Calculated properties

Q: What does r2SCAN+rVV10 give for ErH₂(BH₄) (P1̄)?
A: The volume is 8.1 Å3/atom.

Q: What does DFT (r2SCAN) give for TaRuP (Pnma)?
A: The volume is 13.9 Å3/atom.

Task: estimate the DFT (r2SCAN) result for HfZrTi2Pd4Cu4Ga4 (I-42m).
Answer: volume 14.9 Å3/atom

Q: What does DFT (r2SCAN) give for PbTiO₃ (R3c)?
A: The volume is 12.5 Å3/atom.
When PbTiO3 (P4mm) is measured, the volume is 12.68 Å³/atom (298 K, diffraction).